First-principles data

the V-Fe compound V3Fe (Fm-3m) was studied in r2SCAN, where its magnetic moment equals 0.17 μB per atom.

Within r2SCAN, a (201) slab of titanium telluride Ti2Te (Pnma) is found to have a surface energy of 1.05 J/m².

the lithium osmium fluoride LiOsF6 (R-3) was studied in HSE06, where its computed least direct gap equals 3.67 eV.

Within r2SCAN, CaNbO6Sb (P-31c) (temp. 600 K) is found to have a cubic forces at classical thermal displacements percent of harmonic of 20, a four phonon percent of heat carrying phonons scattering of 10 and a tunnelling percent of conductivity of 16.

PbTe (100) (Fm-3m)/Ba5Sb4 (100) (Cmce) was studied in r2SCAN+rVV10, where its work of separation equals 0.743 J/m², its shortest distance across equals 2.95 Å and its interface dipole equals 0.0250 eV.

CuBr (100) (F-43m)/AlInP2 (001) (P-4m2) [zincblende (100)], lattice match 4 was studied in r2SCAN+rVV10, where its shortest distance across equals 2.16 Å.

Within r2SCAN, the Zr-Mn-Ga compound Zr2MnGa2 (P4/mbm) is found to have a mean Bader charge (Zr) of 1.34 e, a mean Bader charge (Mn) of 0.01 e and a mean Bader charge (Ga) of -1.35 e.

Within r2SCAN+rVV10, C4Cl17Gd10 (P-1) is found to have a gap slope with pressure of -27.0 meV/GPa, a computed gap slope with log volume of 0.76 eV, a computed least direct gap slope with log volume of 0.80 eV, a log moment slope with log volume of 0.02 and a hydrostatic bulk modulus of 28.1 GPa.

Within r2SCAN, the Mg-Ni-Zn compound Mg4NiZn3 (P4/mmm) is found to have an elastic constant (C11) of 84.5 GPa, an elastic constant (C12) of 58.7 GPa, an elastic constant (C13) of 56.5 GPa, an elastic constant (C33) of 79.4 GPa, an elastic constant (C44) of 62.7 GPa and an elastic constant (C66) of 63.6 GPa.

Within PBEsol, hcp Hf (P63/mmc) is found to have a density of states within about 0.2 eV of the Fermi level of 0.809 states/eV per atom, a mean Fermi velocity of 3.926 10⁵ m/s and an energy relative to the R-3m structure of -34.85 meV/atom.

Within r2SCAN+U, the magnesium manganese oxide Mg8Mn3O11 (R-3m) (temp. 600 K) is found to have a lattice thermal conductivity of 6.0 W/(m K), an isotopically pure lattice thermal conductivity of 6.1 W/(m K), a lattice thermal conductivity in 100 nm grains of 5.3 W/(m K), a lattice thermal diffusivity of 1.5 mm²/s, an isochoric heat capacity of 3.96 MJ/(m³ K) and a heat capacity weighted anharmonic linewidth percent of frequency of 3.8.

Within r2SCAN+U, Ba4PuRu3O12 (R-3m) is found to have a states at the Fermi level per eV per atom of its element (Ba 5d) of 0.016, a states at the Fermi level per eV per atom of its element (Pu 6d) of 0.031, a states at the Fermi level per eV per atom of its element (Pu 5f) of 0.11, a states at the Fermi level per eV per atom of its element (Ru 4d) of 0.59 and a states at the Fermi level per eV per atom of its element (O 2p) of 0.061.

A (311) slab of Fe-Co-Ga compound Fe2CoGa (F-43m) was studied in r2SCAN, where its surface energy equals 2.02 J/m².

The (110) surface of TiIr4Al5 (P4/mmm) (6.2 Å film) was studied in HSE06, where its work function equals 4.83 eV.

Within r2SCAN, the (100) surface of YMnPdSi2 (I-4m2) (6.0 Å film) is found to have a magnetic moment of 0.82 μB per atom.

Within r2SCAN, S4SiSr3 (Pmmm) is found to have a density of 3.40 g/cm³, an energy above competing phases of 318 meV/atom and a cohesive energy of 4.44 eV/atom.

Within r2SCAN+U, Sr3CoRuO6 (C2/c) is found to have a quadrupole coupling size (Ru) of 134 MHz and a highest NQR line (Ru) of 40.1 MHz.

Within r2SCAN, the titanium vanadium germanide TiVGe2 (Pmm2) is found to have a volume of 15.1 Å³ per atom.

pyrite-type RuTe2 was studied in r2SCAN, where its formation energy equals -0.39 eV per atom. In experiments on it, the formation enthalpy is -121.1 kJ/mol (powder, 298.15 K, Knudsen effusion mass spectrometry at 860-1030 K).

Within r2SCAN+U, the barium manganese tin fluoride BaMnSnF6 (P3) is found to have a mean Bader basin volume (Ba) of 23.0 Å³, a mean Bader basin volume (Mn) of 10.9 Å³, a mean Bader basin volume (Sn) of 20.3 Å³ and a mean Bader basin volume (F) of 14.3 Å³.

Within r2SCAN, Al on Ti's site next to Y on Ti's site in anatase TiO2 (I41/amd) (remark: the host may rearrange around Al_Ti–Y_Ti(+1); a lower state of Al_Ti–Y_Ti(+1) may be missing) is found to have a transition level above valence band (+1/0) of 0.14 eV.

the Cu-Ni-Au-In compound CuNiAuIn2 (Cm) was studied in r2SCAN, where its volume equals 17.4 Å³ per atom.

B3CaN6Sr4 (Im-3m) was studied in r2SCAN, where its nearest neighbours (B–N) equals 1.35 Å, its nearest neighbours (Ca–N) equals 2.45 Å and its nearest neighbours (Sr–N) equals 2.74 Å.

A (100) slab of Cu-In compound Cu8In (I4/mmm) (7.8 Å thick) was studied in HSE06, where its computed band gap equals 0.00 eV.